Benchmark for UB2O6 (C2)

Volume: calculated: r2SCAN+D3(BJ) 12.68 Å³/atom; r2SCAN+rVV10 12.5 Å³/atom; MACE-MPA-0+D3(BJ) (machine-learned potential) 13.38 Å³/atom; rVV10 12.94 Å³/atom; r2SCAN+D4 12.69 Å³/atom | measured: 12.88 Å³/atom (296 K, diffraction)